Computed values

At the DFT (r2SCAN) level, LaS₂ (No. 62) shows a centroid of the La-projected phonon DOS of 111 cm-1 and a centroid of the S-projected phonon DOS of 225 cm-1.

At the DFT (r2SCAN) level, tetragonal TlInTe2 (I4/mcm) (at 6 GPa) shows a lowest zone-center optical phonon frequency (negative if imaginary) of 33.36 cm-1.

According to DFT (r2SCAN), the largely disordered Ti₃Ba–amorphous HfO₂ interface, interfacial oxygen 7 nm⁻² (remark: a learned potential made the glass) has a work function Φ of the detached electrode of 2.587 eV.

At the rev-vdW-DF2 level, Hf₂TiSSe₅ (No. 156) (under biaxial strain of +0.5% in the (0001) plane) shows a volume of 23.5 Å³ per atom.

According to hybrid DFT (HSE06), CrH₃ (No. 167) has a theoretical VBM–CBM gap of 2.75 eV.

At the DFT (r2SCAN) level, FeNi₁₂Sb₃ (No. 123) shows a nearest-neighbour bond length d(Fe–Ni) of 2.47 Å, a Ni–Ni nearest-neighbor distance of 2.47 Å and a nearest-neighbour bond length d(Ni–Sb) of 2.59 Å.

At the HSE06 with spin–orbit coupling level, Sr₂ZnSbP (No. 11) shows a thermoelectric power of the undoped crystal along its lowest-resistivity direction at 600 K of 570 uV/K and a thermoelectric power of the undoped crystal along its lowest-resistivity direction at 900 K of 377 uV/K.

According to DFT (r2SCAN), neutral V_O in MgIn₃Ru₄O₁₆ (No. 3) (under oxygen-rich conditions) has a formation enthalpy of 1.92 eV.

At the r²SCAN+rVV10 level, the (100) surface of PaRu3C (Pm-3m) shows a surface energy γ of 2.26 J/m².

According to hybrid DFT (HSE06), F on Te's site in CaAcAgTe3 (P21/m) (site 2e at 0.57 0.25 0.34) has an E(0/+) - E_VBM of 1.45 eV and an E_CBM - E(0/+) of 0.03 eV.

At the DFT (r2SCAN) level, Ag₂InGaSe₂Te₂ (No. 5) ((001)-plane biaxial strain: +3%, cell clamped out of plane) (remark: without LO-TO splitting) shows an ω_max(Γ) of 203 cm-1.

According to r²SCAN+rVV10, Na(110) on KMgF3(110) (cubic perovskite structure) (remark: this method failed a lab check: a work of adhesion's change between two substrates) has an interfacial work of separation of 0.39 J/m², an adhesion work (no more than twice the surface energy of the metal) of 0.39 J/m² and an equilibrium contact angle of 60 degrees.

According to DFT (r2SCAN), Mg₂Si₅N₈ (No. 9) (remark: signs depend on the cell's orientation) has an electronic contribution to the Pockels coefficient r53 of -0.26 pm/V, an electronic contribution to the Pockels coefficient r33 of 0.23 pm/V, an electronic contribution to the Pockels coefficient r11 of 0.09 pm/V, an electronic contribution to the Pockels coefficient r21 of 0.07 pm/V, an electronic contribution to the Pockels coefficient r13 of -0.09 pm/V and an electronic contribution to the Pockels coefficient r51 of -0.09 pm/V.

At the r²SCAN+rVV10 level, Ba₂Ni₂Ga (No. 166) shows an absolute value of the nuclear quadrupole coupling constant of nickel of 17.0 MHz, a highest Ni NQR frequency of 8.48 MHz, a gallium electric field gradient (V_zz) of 10.9 ×10²¹ V/m², a η_Q(Ga) of 0.00, an absolute value of the nuclear quadrupole coupling constant of gallium of 45.2 MHz and a highest Ga NQR frequency of 22.6 MHz.

According to r²SCAN+rVV10, C₁₂H₁₂CoN₂O₆V₂ (No. 2) has a N 2p orbital occupancy per atom of 3.5, a VBM-referenced center of mass of the occupied N 2p partial DOS of -5.14 eV, a H 1s orbital occupancy per atom of 0.7, a VBM-referenced center of mass of the occupied H 1s partial DOS of -6.29 eV, a Co 3d orbital occupancy per atom of 7.2 and a VBM-referenced center of mass of the occupied Co 3d partial DOS of -2.12 eV.

According to DFT (r2SCAN), tetragonal NaAlH₄ has a B/G ratio of 1.41, a longitudinal sound velocity of 5.51 km/s, a transverse speed of sound of 3.33 km/s, a Debye velocity of 3.68 km/s, a Debye characteristic temperature of 488 K and a minimum lattice thermal conductivity of 1.3 W/(m·K).

At the r²SCAN+U level, Fe(SeO₃)F (No. 14) shows an iron electric field gradient (V_zz) of 1.43 ×10²¹ V/m², a η_Q(Fe) of 0.53, a selenium electric field gradient (V_zz) of -35.3 ×10²¹ V/m², a η_Q(Se) of 0.23, a fluorine electric field gradient (V_zz) of 6.60 ×10²¹ V/m² and a η_Q(F) of 0.68.

According to DFT (r2SCAN), NiWO4 (P2/c) has a volume of 10.6 Å³ per atom. As measured, it has a volume of 10.65 Å³/atom (diffraction).

At the DD-RSH-CAM level, V_S in GeSeS (No. 14) shows an E(0/2+) - E_VBM of 0.71 eV, an E_CBM - E(0/2+) of 2.49 eV, an E(-/0) - E_VBM of 2.62 eV, an E_CBM - E(-/0) of 0.57 eV, an E(2-/-) - E_VBM of 2.70 eV and an E_CBM - E(2-/-) of 0.49 eV.

At the r²SCAN with spin–orbit coupling level, holes in Cu3AsSeS3 (Cm) (remark: The undoped crystal's own electrons and holes change the coefficient by 10 μV/K or more up to 10²⁰ per cm³ at 300 K, up to 10²¹ at 600 K and up to 10²¹ at 900 K, and the second set's often at heavier doping and lower temperature too. Those values hang on the overlap, and on giving electrons and holes the same relaxation time. r2SCAN can close a real gap. HSE06 gives these bands a gap of 0.39 eV) shows a thermoelectric power at 900 K and a carrier density of 1e+18 cm⁻³ of 51 uV/K, a thermoelectric power at 900 K and a carrier density of 1e+19 cm⁻³ of 52 uV/K, a thermoelectric power at 900 K and a carrier density of 1e+20 cm⁻³ of 66 uV/K and a thermoelectric power at 900 K and a carrier density of 1e+21 cm⁻³ of 113 uV/K.

At the r²SCAN+rVV10 level, a film of cubic TaN(100) on t-HfO₂(101), lattice match 2 shows a minimum distance across the interface d_min of 2.04 Å and an interface dipole potential step ΔV of -0.338 eV.

At the DFT (r2SCAN) level, Pd₅Pt₄Au (No. 123) shows a reflectance at 450 nm of 67 %, a reflectance at 550 nm of 72 %, a reflectance at 633 nm of 76 % and a reflectance at 650 nm of 76 %.

According to DFT (r2SCAN), Yb₂Pd₂Cd (No. 127) has a volume of 21.7 Å³ per atom.

According to DFT (r2SCAN), CsRbH₂S₂ (No. 6) (under biaxial strain of -0.75% in the (100) plane) (remark: doubtful: the differences between the cells may be largely numerical noise or rounding; without LO-TO splitting) has an ω_max(Γ) of 2664 cm-1.